Pb<sub>2</sub>SiSe<sub>4</sub> (P2<sub>1</sub>/c, No. 14); r2SCAN+rVV10; atomic volume 28.4 Å^3/atom [experiment: volume 27.97 Å³/atom (diffraction)]
Ti2GaB2 (Cmmm); r²SCAN; atomic volume 11.2 Å^3/atom
Au<sub>2</sub>Al<sub>2</sub>Bi (I4/mmm, No. 139); r²SCAN; atomic volume 20.1 Å^3/atom
In<sub>2</sub>Al<sub>2</sub>P<sub>3</sub>As (P-4m2, No. 115), [110] axis strained uniaxially by +1.5%; PET-MAD-S 1.6 (machine-learned potential); atomic volume 23.7 Å^3/atom
GdMgCu (P-62m, No. 189); r²SCAN; atomic volume 21.7 Å^3/atom
ZnCdC<sub>2</sub>N<sub>4</sub> (R-3m, No. 166), 2/2 superlattice; BEEF-vdW; atomic volume 12.6 Å^3/atom
RbPbBi (P63mc), +1% biaxial strain in the (11-20) plane; PET-OMAD-S (machine-learned potential); atomic volume 41.9 Å^3/atom
Mg<sub>2</sub>SiSn (I4/mmm, No. 139); r2SCAN+D3(BJ); atomic volume 19.9 Å^3/atom
Sc<sub>2</sub>ZrGe<sub>5</sub>Te (Pmmn, No. 59); r²SCAN; atomic volume 20.1 Å^3/atom
Ba<sub>2</sub>CaRuO<sub>6</sub> (I4/m, No. 87); r²SCAN (remark: not the ground state; doubtful); atomic volume 14.5 Å^3/atom
SrLiZn (P4/nmm, No. 129); PET-OMat-S (machine-learned potential); atomic volume 27.7 Å^3/atom
PbSn<sub>2</sub>ZnS<sub>4</sub> (Cm, No. 8), (100) plane strained biaxially by +3%; PBEsol; atomic volume 24.7 Å^3/atom
LaGd<sub>2</sub>Mg<sub>3</sub>Ir<sub>2</sub>Pt (Amm2, No. 38); r²SCAN; atomic volume 21.5 Å^3/atom
Cu12Sb3AsS16 (Amm2); r2SCAN+rVV10; atomic volume 18.8 Å^3/atom
ScMgIn (P63/mmc); r²SCAN; atomic volume 22.1 Å^3/atom
Ca<sub>2</sub>Mg<sub>5</sub>Ag<sub>4</sub> (Fmmm, No. 69); r²SCAN; atomic volume 23.5 Å^3/atom
Al<sub>2</sub>GaSb<sub>2</sub>As (I4mm, No. 107); PBEsol; atomic volume 21.6 Å^3/atom
AlB3P2Bi2 (Cmm2); LAK; atomic volume 18.8 Å^3/atom
AgMgBeAlTe<sub>4</sub> (I-4, No. 82); r2SCAN+rVV10; atomic volume 28.8 Å^3/atom
trichromium silicide (Fm-3m, No. 225), [001] axis strained uniaxially by +1.6%; LDA (remark: doubtful); atomic volume 11.0 Å^3/atom [experiment: unstrained Cr3Si (Pm-3n): volume 11.81 Å³/atom (diffraction)]
Cs3Li3Bi2 (R-3m); LDA; atomic volume 37.5 Å^3/atom
YbZnGaAl<sub>2</sub> (I4mm, No. 107); r²SCAN; atomic volume 18.6 Å^3/atom
selenious anhydride (C2/c, No. 15); HSE06+D3(BJ) (remark: doubtful: it relaxed to a cell whose proportions differ from the given one's by over 8%); atomic volume 14.7 Å^3/atom [experiment: SeO2 (P42/mbc): volume 14.65 Å³/atom (173 K, diffraction)]
lead thiosilicate (Ama2, No. 40); PBEsol; atomic volume 23.9 Å^3/atom [experiment: Pb2SiS4 (P21/c): volume 24.43 Å³/atom (diffraction)]